DFT results

Hf₂S₃ [C2/m] by r2SCAN → C46 18.0 GPa
cubic VTc(111) deposited on tetragonal TlAlF₄(001) by r2SCAN+rVV10 → shortest nearest-neighbor distance across the interface 1.98 Å, dipole-induced potential shift at the interface 1.20 eV
FeCo₂NiSe₆ [R3] by HSE06 → computed energy band gap 0.0 eV
barium monosulfide (BaS) [P6₃mc] by PBEsol+D3(BJ) → volume per atom 36 Å^3/atom [experimental value: BaS (Fm-3m): volume 32.58 Å³/atom (diffraction)]